First-principles data

Q: What does r²SCAN+rVV10 give for B2F2O3Sn in P31m, no. 157?
A: The average self-force constant of Sn is 124 N/m, the average self-force constant of B is 509 N/m, the average self-force constant of O is 390 N/m and the average self-force constant of F is 206 N/m.

Task: estimate the r²SCAN with HSE06 band edges result for interstitial Al in beta-N4Si3 in P6_3/m, no. 176 (remark: further charges may be stable).
Answer: (3+/2+) triple donor level above the valence band 1.58 eV, (3+/2+) triple donor level below the conduction band 4.19 eV, (2-/3-) triple acceptor level above the valence band 5.30 eV and (2-/3-) triple acceptor level below the conduction band 0.47 eV

Q: What does r²SCAN shifted to the HSE06 gap give for O13Pb4Sb2Sn2 in Imm2, no. 44?
A: The refractive index n along [100] at λ = 589 nm is 2.29, the RI at 589 nm (along b) is 2.28 and the refractive index along the c axis at 589 nm is 2.28.

Q: What does DFT (r2SCAN) give for migration of the N_O–V_O pair in La2O3 (lanthanum oxide) (hexagonal, q=+1) (remark: this method missed its lab check)?
A: The migration energy within the (0 0 1) plane is 0.72 eV.

Q: What does optB88-vdW give for a (0 0 1)-oriented surface of CaIrGa4 intermetallic in Pmma, no. 51 (20.7 Å thick film)?
A: The theoretical energy gap is 0.00 eV.

Q: What does r²SCAN + SOC give for conduction electrons in Ba4Zr3TiO12 (barium zirconium titanium oxide) in I4mm, no. 107?
A: The absolute Seebeck coefficient S(T = 300 K) at doping level N = 1e+18 cm⁻³ is -557 uV/K, the absolute Seebeck coefficient S(T = 300 K) at doping level N = 1e+19 cm⁻³ is -363 uV/K, the absolute Seebeck coefficient S(T = 300 K) at doping level N = 1e+20 cm⁻³ is -194 uV/K and the absolute Seebeck coefficient S(T = 300 K) at doping level N = 1e+21 cm⁻³ is -74 uV/K.

Task: estimate the DFT-PBEsol result for the (110) surface of HfNbMn2 in Fm-3m (4.3 Å film).
Answer: mean NN distance 2.474 Å, slab thickness d between the centres of the outermost atoms 2.712 Å and minimum interatomic distance 2.435 Å

Q: What does r²SCAN with HSE06 band edges give for a Sn self-interstitial in CN2OSn2 in Pccn, no. 56 (in equilibrium with the host's decomposition products) (remark: further charges may be stable)?
A: The formation energy at the VBM for charge state -2 is 5.42 eV.

Q: What does DFT (r2SCAN) give for PdAu3Bi4 intermetallic in Pmm2, no. 25?
A: The 6p-projected electron count per Bi site in the occupied bands is 3.2 and the mean energy of the filled bismuth 6p states measured from the Fermi level is -3.31 eV.

Task: estimate the r²SCAN+rVV10 result for Cs2MgCd2Te4 (cesium magnesium cadmium telluride) in C2/m, no. 12.
Answer: nearest-neighbour bond length d(Cd–Te) 2.77 Å, nearest-neighbour bond length d(Mg–Te) 2.98 Å and nearest-neighbour bond length d(Cs–Te) 3.85 Å

Task: estimate the DFT-PBEsol result for Au2CuGa intermetallic in Fm-3m, no. 225 (at the lattice parameters of Au2CuSn).
Answer: DOS near EF (about ±0.2 eV) 0.346 states/eV per atom and Fermi-surface average of vF 10.11 10⁵ m/s

Q: What does HSE06 + SOC give for CuSi2P3 in Imm2?
A: The intrinsic Seebeck coefficient at 300 K is -83 uV/K, the intrinsic Seebeck coefficient at 600 K is -49 uV/K and the intrinsic Seebeck coefficient at 900 K is -49 uV/K.

Task: estimate the r²SCAN+DMFT at 600 K with a fixed double counting result for TaW3 in Fm-3m.
Answer: magnetic-ion contribution to the states at the poorer edge of the DMFT gap (0 if there is no gap or a wide band sets it) 0.00 %

Q: What does Meep, on r²SCAN+rVV10 with the gap of HSE06 give for Na3HgBi intermetallic in R3m, no. 160?
A: The contrast of the reticle's dense line/space pattern is 95.0 % and the mask ΔBF between two pitches is 18.2 nm.

Task: estimate the DFT (r2SCAN) result for Cu3Au3Ta2Te8 (copper gold tantalum telluride) in R3m, no. 160 (temperature: 300).
Answer: lattice thermal conductivity along [001] at 300 K obtained by solving the BTE with r2SCAN force constants 1.78 W m⁻¹ K⁻¹

Task: estimate the the study of a defect (r²SCAN, along one configuration coordinate) result for Pb on Ti's site in Zr3TiO8 in I-42m.
Answer: defect luminescence FWHM at 300 K 0.62 eV and defect Huang-Rhys factor S 17.2

Q: What does PET-OMat-S (machine-learned potential) give for M'-type GdO4Ta (strained +3% in shear between [010] and [100])?
A: The lowest optical phonon frequency at Γ (imaginary shown as negative) is 95.61 cm-1.

Task: estimate the DFT (r2SCAN) result for MnSnTaS6 in P3m1.
Answer: DOS near EF (about ±0.2 eV) 0.296 states/eV per atom, spin polarization near the Fermi level 28.04 % and maximum local spin moment 3.305 Bohr magnetons

Q: What does SevenNet-0 (machine-learned potential) give for Sc6P3TeSe2 in C2/m?
A: The lowest optical phonon frequency at Γ (imaginary shown as negative) is 97.12 cm-1.

Q: What does DFT (r2SCAN) give for LaCoAl4 in Pmma?
A: The Tc with μ* = 0.10 is 0.00 K and the Tc with μ* = 0.16 is 0.00 K.

Q: What does LDA+SOC give for Heusler AlCo2Nb (under uniaxial strain of -1.5% in the [001] direction)?
A: The DOS near EF (about ±0.2 eV) is 0.786 states/eV per atom, the maximum local spin moment is 0.802 Bohr magnetons and the largest magnitude of the atomic orbital moment μL is 0.030 Bohr magnetons.
As measured, unstrained AlCo2Nb (Fm-3m) has an ordered moment of 0.67 μB (for Co).

Q: What does DFT (r2SCAN) give for a (11-20)-oriented surface of NbMo6 intermetallic in R-3m, no. 166?
A: The surface energy γ is 2.96 J/m2.

Q: What does DFT-PBEsol give for Zr2Co2Ag in Immm (-1.5% biaxial strain in the (001) plane)?
A: The magnetization M is 0.00 Bohr magnetons per atom.

Task: estimate the DFT (r2SCAN) result for CoRhGe2 in P21.
Answer: compression modulus 145 GPa

Task: estimate the r²SCAN+rVV10, against HSE06's band edges result for a B dopant on a C site in C20F28MgN2 in P-1, no. 2.
Answer: deepest defect energy level (above the VBM or below the CBM, whichever is closer) 2.25 eV, EC − ED 4.98 eV, acceptor energy level EA measured from the top of the valence band 2.81 eV, classical energy barrier to non-radiative capture at the defect 2.77 eV and acceptor-related photoluminescence band maximum ħω_max 2.33 eV

Q: What does DFT (r2SCAN) give for La2YRh9 intermetallic in R-3m, no. 166?
A: The 4d-projected electron count per Rh site in the occupied bands is 8.2 and the mean energy of the filled rhodium 4d states measured from the Fermi level is -2.48 eV.

Task: estimate the DFT (r2SCAN) result for Be3In2O4 in I-42m.
Answer: theoretical energy gap 0.00 eV

Q: What does DFT (r2SCAN) give for PdGaSn in F-43m?
A: The reflectance at 450 nm is 75 %, the reflectance at 550 nm is 63 %, the reflectance at 633 nm is 55 % and the reflectance at 650 nm is 54 %.

Task: estimate the HISS+SOC result for Ti2IrSi5 (titanium iridium silicide) in C222, no. 21 (at the lattice parameters of Ti2IrAl5).
Answer: theoretical energy gap 0.00 eV

Q: What does r²SCAN+rVV10 give for Sr3SiO5 (101) (P4/ncc) on a HfO2 (111) (Fm-3m) substrate?
A: The ideal work of separation (W_sep) is 1.75 J/m2, the shortest interfacial contact distance is 1.98 Å and the interface dipole Δ is -1.63 eV.

Q: What does HSE06 + SOC give for conduction electrons in Ag2GeHgTe4 in I-4, no. 82?
A: The maximum PF/τ at 300 K with a Seebeck coefficient of at least 100 μV/K in magnitude is 0.77 ×10¹⁰ W/(m K² s) and the maximum PF/τ at 600 K with a Seebeck coefficient of at least 100 μV/K in magnitude is 9.3 ×10¹⁰ W/(m K² s).

Task: estimate the DFT (r2SCAN) result for ScZnInSn intermetallic in Pmmm, no. 47.
Answer: Zn quadrupolar coupling magnitude 7.27 MHz, maximum zinc nuclear quadrupole resonance (NQR) frequency 2.01 MHz, principal component of the electric field gradient at the indium site 9.82 ×10²¹ V/m², In quadrupolar asymmetry parameter ηQ 0.61, In quadrupolar coupling magnitude 183 MHz and maximum indium nuclear quadrupole resonance (NQR) frequency 29.6 MHz